Calculated properties

Formula, Theory, C44 [GPa], Poisson's ratio (Voigt–Reuss–Hill average), Polycrystalline longitudinal sound velocity [km/s], Polycrystalline transverse sound velocity [km/s], Debye temperature ΘD from the average sound velocity [K], experiment
wurtzite cadmium selenide, Stillinger-Weber (force field), 28.93, 0.255, 4.074, 2.335, 255.3, "C44 = 13.15 GPa (wurtzite, single crystal, 298 K, adiabatic), Poisson's ratio = 0.37, longitudinal speed of sound = 3.68 km/s (polycrystal, 295 K, ultrasonic pulse-echo), transverse speed of sound = 1.54 km/s (single crystal, 300 K, piezoelectrically active shear mode), Debye temperature = 181 K"